1. magnesium indium fluoride MgInF5 (space group C2/c), neutral point defect V_{F} (site 1 of 3), calculated in a cell of 28 atoms: DFT-PBEsol (remark: doubtful: differences from other cells or methods may come from unequal k-meshes, smearings or other settings) largest spin moment on one atom 0.141 μB
2. scheelite-type YVO4, point defect Ir_{V}, with 25% iridium: DFT-HSE06 (remark: doubtful) largest spin moment on one atom 0.935 μB
3. B1 CeSb, point defect Pb_{Sb}, 1 of 16 replaced: rMS-RPBEl largest spin moment on one atom 0.803 μB
4. Ce2Ag2O2TeS (space group Imma): DFT-HSE06 largest spin moment on one atom 0.959 μB
5. Ba2MnO2Cl2 (space group I4/mmm), using the Sr2MnO2Cl2 cell parameters: DFT-HSE06 largest spin moment on one atom 4.271 μB
6. cobalt oxide CoO (space group P6_3mc): TASK (remark: not the ground state) largest spin moment on one atom 2.584 μB; vs observed: CoO (NaCl type, Fm-3m): ordered moment 3.8 μB (for Co, extrapolated to 0 K)
7. manganese zinc copper telluride MnZnCu2Te4 (space group P-42m): DFT-HSE06 (remark: not the ground state) largest spin moment on one atom 4.268 μB
8. copper chloride CuCl3 (space group C2/m): r2SCAN+D3(BJ) largest spin moment on one atom 0.783 μB
9. molybdenum vanadium telluride MoVTe4 (space group P-6m2), under uniaxial strain of -4.5% in the [1-100] direction, other dimensions fixed: rVV10 largest spin moment on one atom 0.973 μB, energy relative to the unstrained cell 18.24 meV/atom, uniaxial stress, positive in tension -4.950 GPa
10. lithium iron fluoride LiFeF4 (space group Cmmm), uniaxially strained by -0.8% along [100]: r2SCAN+rVV10 largest spin moment on one atom 4.107 μB, energy relative to the unstrained cell 0.399 meV/atom, uniaxial stress, positive in tension -1.517 GPa
11. BaCoSeSO8 (space group Cm), ↑↑↓ spin order: vdW-DF-cx+U largest spin moment on one atom 2.795 μB
12. barium molybdenum selenide BaMoSe3 (space group P6_3/mmc): optB88-vdW+SOC largest spin moment on one atom 1.176 μB, largest orbital moment on one atom, in size 0.037 μB
13. copper silver bismuth fluoride CuAgBiF8 (space group Cm): v2-sregTM largest spin moment on one atom 0.758 μB
14. β1-K2UF6: LDA+U largest spin moment on one atom 1.676 μB
15. SrB2MnO6 (space group R-3), ↑↑↓ spin order: DFT-r2SCAN largest spin moment on one atom 2.643 μB, energy relative to the parallel start 10.68 meV per Mn atom
16. copper cobalt iodide Cu2CoI4 (space group Fmm2), (001) in-plane biaxial strain of +0.75%: DFT-PBEsol largest spin moment on one atom 2.099 μB, median energy of the optical transitions 1.688 eV, energy relative to the unstrained cell 0.277 meV/atom, mean in-plane stress, positive in tension 0.228 GPa
17. NaTmS2O8 (space group P2_1/m), (010) slab, 10.3 Å slab: DFT-HSE06 largest spin moment on one atom 1.977 μB
18. cesium sodium molybdenum chloride CsNaMoCl6 (space group P312), (0001) in-plane biaxial strain of +2.4%: r2SCAN+rVV10 largest spin moment on one atom 1.523 μB
19. Ag2FeSiS4 (space group Pc): DFT-r2SCAN largest spin moment on one atom 3.360 μB
20. chromium vanadium niobium nitride Cr2VNb2N5 (space group P-1), ordered P-1 structure: HISS largest spin moment on one atom 2.616 μB
21. VSe (space group Cmcm): DFT-r2SCAN largest spin moment on one atom 2.395 μB
22. cesium vanadium chloride CsVCl3 (space group P6_3/mmc), (0001) in-plane biaxial strain of +0.5%: DFT-r2SCAN (remark: doubtful: the run may have ended in a false, metastable or unconverged electronic or spin state) largest spin moment on one atom 2.003 μB, energy relative to the unstrained cell 0.028 meV/atom, mean in-plane stress, positive in tension 0.191 GPa; vs observed: unstrained CsVCl3 (CsNiCl3 type, P63/mmc): ordered moment 1.97 μB (for V)
23. scandium chromium fluoride Sc2CrF8 (space group C2/m): DFT-PBEsol largest spin moment on one atom 3.180 μB
24. double perovskite LiLa2RuO6: DFT-HSE06 largest spin moment on one atom 2.125 μB; vs observed: ordered moment 2.2 μB (powder, for Ru, neutron diffraction)
25. Rb2MnBr2Cl2 (space group I4/mmm), m/n superlattice, m = 1, n = 1: DFT-HSE06 (remark: not the ground state) largest spin moment on one atom 4.603 μB
26. gadolinium oxide Gd2O3, (0001) surface slab, around 12 angstroms thick, outermost oxygen swapped out for selenium: DFT-PBEsol largest spin moment on one atom 6.777 μB
27. rubidium copper manganese telluride RbCuMnTe2 (space group I-4m2), uniaxially strained by -1.2% along [001]: DFT-HSE06 largest spin moment on one atom 4.448 μB, energy relative to the unstrained cell 0.474 meV/atom, uniaxial stress, positive in tension -0.357 GPa
28. NpOSe (space group P4/nmm): MS-PBEl largest spin moment on one atom 3.192 μB
29. Ca4Pt2FeNiN2 (space group I4/mmm): DFT-HSE06 (remark: doubtful) largest spin moment on one atom 2.757 μB
30. ScCo (space group Pm-3m), (110) surface, 8.7 Å film: DFT-PBEsol largest spin moment on one atom 0.269 μB
31. cadmium manganese oxide Cd2Mn3O8 (space group C2/m), (110) slab, 5.0 Å slab: DFT-r2SCAN (remark: not the ground state) largest spin moment on one atom 2.724 μB
32. titanium manganese oxide TiMnO4 (space group I-4m2), (100) slab, 7.4 Å slab: DFT-r2SCAN largest spin moment on one atom 2.817 μB